Computed values

* In2Si2O7 (space group C2/m), (110) surface, 15.6 Å film: HSE06@PBE calculated E_gap 4.20 eV
* orthorhombic ordered PSe0.75S0.25 (space group Cmc2_1, no. 36): r²SCAN+D4 calculated E_gap 1.76 eV
* γ-gallium monoselenide: DFT-HSE06 calculated E_gap 1.99 eV [measured: band gap = 2.01 eV (295 K, photoluminescence peak)]
* trigonal Na2LiClBr2 (space group P3m1, no. 156): HSE06@PBE calculated E_gap 5.38 eV
* ThOSe (space group P4/nmm): DFT-HSE06 calculated E_gap 1.54 eV [measured: band gap = 1.65 eV (single crystal, single-crystal optical absorption)]
* famatinite-type In0.25Ga0.75P, in the InAl3P4 lattice: HSE06@PBE calculated E_gap 2.12 eV
* double perovskite Sr2ScNbO6 (space group P2_1/c, no. 14): DFT-HSE06 calculated E_gap 4.58 eV
* 2H-stannic sulfide (space group P-3m1, no. 164), under biaxial strain of -3% in the (0001) plane, other dimensions fixed: DFT-HSE06 calculated E_gap 2.04 eV [measured: unstrained SnS2 (2H polytype, hexagonal layered, P-3m1): band gap = 2.25 eV (single crystal, 300 K, FTIR optical absorption)]
* LuOCl (space group P4/nmm): DFT-HSE06 calculated E_gap 6.48 eV
* HfSiO4 (space group I41/amd): GLLB-SC calculated E_gap 8.88 eV [measured: HfSiO4 (amorphous): band gap = 6.0 eV]
* rhombohedral FeRhO3 (space group R3m, no. 160): r²SCAN+U calculated E_gap 1.03 eV
* tetragonal Zr10ReSb5 (space group I422, no. 97): DFT-r2SCAN calculated E_gap 0.00 eV
* tetragonal K2IF (space group P4/mmm, no. 123): PBE0@PBE calculated E_gap 6.14 eV
* PdAg2Sn (space group Fm-3m): WC calculated E_gap 0.00 eV
* monoclinic Zn2(BO3)(OH) (space group P2_1, no. 4): DD-RSH-CAM with spin-orbit coupling calculated E_gap 7.59 eV [measured: band gap = 5.33 eV (powder, 295 K, diffuse reflectance)]
* hexagonal AcPO4 (space group P6_222, no. 180): DFT-HSE06 calculated E_gap 6.61 eV
* rhombohedral Pb2InSbO6 (space group R3, no. 146): DFT-HSE06 calculated E_gap 2.92 eV
* tetragonal Tl2MgBr4 (space group I4/mmm, no. 139): DD-r²SCANH with spin-orbit coupling calculated E_gap 4.68 eV
* tetragonal Na2Ba2OTe2 (space group I4/mmm, no. 139): DFT-HSE06 calculated E_gap 2.45 eV
* rhombohedral Pb2MgWO6 (PMW) (space group R3, no. 146): DFT-HSE06 calculated E_gap 3.36 eV
* lime (CaO): GW (G₀W₀@LDA) calculated E_gap 6.17 eV [measured: band gap = 6.9 eV (direct, optical)]
* monoclinic KCd3Cl7·4H2O (space group P2_1/m, no. 11): r²SCAN+rVV10 calculated E_gap 4.16 eV
* monoclinic NaBeAsO4 (space group Cc, no. 9): DD-r²SCANH with spin-orbit coupling calculated E_gap 8.61 eV
* antifluorite dilithium sulfide (space group Fm-3m, no. 225): PBE0@PBE calculated E_gap 4.98 eV
* stannite-type Cu2HgSnSe4: DFT-HSE06 calculated E_gap 0.35 eV [measured: band gap = 0.17 eV (stannite, 300 K, direct)]
* rhombohedral Mg2HgP2 (space group R-3m, no. 166): r²SCANh calculated E_gap 1.71 eV
* sinoite (disilicon dinitride oxide), under 6 GPa pressure: GW (G₀W₀@PBE) calculated E_gap 7.55 eV
* TlLa2NbO6 (space group C2/m): DFT-HSE06 calculated E_gap 4.38 eV
* trigonal V2Si2O9 (space group P3m1, no. 156): DD-r²SCANH calculated E_gap 7.30 eV
* trigonal ordered In0.5Al0.5N (space group P3m1, no. 156), (0001)-plane biaxial strain: -0.8%: AM05 calculated E_gap 0.98 eV [measured: In0.5Al0.5N (alloy, wurtzite, P63mc): optical gap = 2.56 eV (film, sputtered on sapphire, degenerate n-type 10^20-10^21 cm-3, Burstein-Moss shifted)]
* antifluorite disodium selenide (space group Fm-3m, no. 225), under 3 GPa pressure: HSE06@PBE calculated E_gap 3.28 eV
* monoclinic Li3Ag9Au4Te8 (space group C2, no. 5): DFT-HSE06 calculated E_gap 0.74 eV